compound	space group	system	theory	result	measured
Sc5Zr4Ag	P4/mmm	-	r²SCAN	principal component of the electric field gradient at the silver site -4.86 ×10²¹ V/m²; quadrupole asymmetry parameter for silver 0.00	-
Nb2GaC MAX phase	P63/mmc	+0.75% biaxial strain in the (0001) plane	r²SCAN	calculated band-gap energy 0.00 eV	-
Al7 Ba2 Ge1	P$\bar{4}$m2	-	r²SCAN	interband ε$_{2}$ averaged over 800–2500 nm 26	-
monolayer HfS2 on Ag(100)	-	-	r2SCAN+rVV10	W$_{ad}$ (unrelaxed) 0.778 J m⁻²; interfacial separation d$_{int}$ 2.488 Å; contact work function 4.338 eV	-
C$_{2}$H$_{6}$N$_{4}$O$_{4}$PRb	Fdd2	-	r2SCAN+rVV10 and r2SCAN	strongest infrared line wavenumber 3298 1/cm; infrared intensity I$_{IR}$ of the strongest IR-active phonon 1903 km/mol; IR intensity summed over all modes 13141 km/mol; maximum polar LO phonon wavenumber 3564 1/cm	-
La3Rh2IrSn3	P-62m	-	r²SCAN	density of states at the Fermi level with spin-orbit coupling 0.77 per eV per atom	-
Cu1 Ga1 S1 Se1	Cc	-	r²SCAN	stiffness coefficient c$_{44}$ 49.3 GPa; stiffness coefficient c$_{55}$ 49.2 GPa; stiffness coefficient c$_{66}$ 22.6 GPa; stiffness coefficient c$_{15}$ -1.2 GPa; stiffness coefficient c$_{25}$ 2.2 GPa; stiffness coefficient c$_{35}$ 0.5 GPa	-
Cr2 Cu1 S4	P2/m	-	PBEsol	V/N 15.6 Å^3/atom	Cr2 Cu1 S4 (Fd-3m): volume = 16.91 Å³/atom (diffraction)